First-principles data

According to GGA-PBEsol, rhombohedral AlBiO3 in No. 161 (sheared by +2.25% between the [1-100] and [11-20] axes) (remark: without LO-TO splitting) has a highest zone-center phonon frequency of 719 cm⁻¹.

At the DFT-LDA level, trigonal In2SSiTe2 in No. 156 (remark: doubtful: it relaxed to a cell whose proportions differ from the given one's by over 8%; without LO-TO splitting) shows a highest zone-center phonon frequency of 234 cm⁻¹.

At the r²SCAN level, monoclinic Ag3GeS2Se2 in No. 5 (remark: without LO-TO splitting) shows a highest zone-center phonon frequency of 355 cm⁻¹.

According to r2SCAN+rVV10, orthorhombic Ba4SSe3 in No. 47 (remark: without LO-TO splitting) has a highest zone-center phonon frequency of 188 cm⁻¹.

At the GGA-PBEsol level, NaHf2Cl6 in P-31m (remark: without LO-TO splitting) shows a highest zone-center phonon frequency of 294 cm⁻¹.

According to GGA-PBEsol, rhombohedral Br6GaIn2Na in No. 148 (remark: without LO-TO splitting) has a highest zone-center phonon frequency of 183 cm⁻¹.

At the MACE-MPA-0 (machine-learned potential) level, monoclinic Mg4O5Sr in No. 12 (remark: without LO-TO splitting) shows a highest zone-center phonon frequency of 584 cm⁻¹.

According to r²SCAN, orthorhombic F2S3SnSr2 in No. 62 (remark: without LO-TO splitting) has a highest zone-center phonon frequency of 426 cm⁻¹.

At the GGA-PBEsol level, CaSr3S4 in P4/mmm (remark: without LO-TO splitting) shows a highest zone-center phonon frequency of 278 cm⁻¹.

At the GGA-PBEsol level, rhombohedral CdHgSe2 in No. 160 (at the lattice parameters of HgZnSe2) (remark: without LO-TO splitting) shows a highest zone-center phonon frequency of 222 cm⁻¹.

According to PET-OMat-S (machine-learned potential), tetragonal Ca2HP in No. 129 (remark: without LO-TO splitting) has a highest zone-center phonon frequency of 1114 cm⁻¹.

At the GGA-PBEsol level, tetragonal CoCuRu2 in No. 123 (remark: without LO-TO splitting) shows a highest zone-center phonon frequency of 250 cm⁻¹.

At the PET-OMat-S (machine-learned potential) level, rock-salt BaO in Fm-3m (-0.5% biaxial strain in the (001) plane) (remark: without LO-TO splitting) shows a highest zone-center phonon frequency of 108 cm⁻¹. When unstrained BaO (Fm-3m) is measured, the highest zone-centre phonon is 146 cm⁻¹ (infrared TO mode).

At the GGA-PBEsol level, monoclinic Mg2O8SiSnZn2 in No. 12 (remark: without LO-TO splitting) shows a highest zone-center phonon frequency of 684 cm⁻¹.

According to rVV10, trigonal Pt2S3Te in No. 156 (remark: without LO-TO splitting) has a highest zone-center phonon frequency of 304 cm⁻¹.

At the r²SCAN level, monoclinic CuGdS2 in No. 14 (remark: without LO-TO splitting) shows a highest zone-center phonon frequency of 317 cm⁻¹.

At the r2SCAN+rVV10 level, K2PdBrCl3 in Amm2 (remark: without LO-TO splitting) shows a highest zone-center phonon frequency of 325 cm⁻¹.

At the r²SCAN level, monoclinic AlCa2F8 in No. 12 (remark: without LO-TO splitting) shows a highest zone-center phonon frequency of 624 cm⁻¹.

At the PET-MAD-S 1.6 (machine-learned potential) level, rhombohedral CdHg3Se7Zn3 in No. 160 (remark: without LO-TO splitting) shows a highest zone-center phonon frequency of 226 cm⁻¹.

According to MACE-MPA-0+D3(BJ) (machine-learned potential), In2Al4As5Sb in P3m1 (remark: without LO-TO splitting) has a highest zone-center phonon frequency of 360 cm⁻¹.

According to GGA-PBEsol, rhombohedral KSbSn in No. 160 (remark: without LO-TO splitting) has a highest zone-center phonon frequency of 175 cm⁻¹.

At the DFT-LDA level, cubic AuClCs2 in No. 225 (remark: without LO-TO splitting) shows a highest zone-center phonon frequency of 104 cm⁻¹.

At the GGA-PBEsol level, La6BiO12 in R-3 (remark: without LO-TO splitting) shows a highest zone-center phonon frequency of 545 cm⁻¹.

At the GGA-PBEsol level, orthorhombic Ba2Bi3 in No. 71 ((001) plane strained biaxially by +1%) (remark: without LO-TO splitting) shows a highest zone-center phonon frequency of 105 cm⁻¹.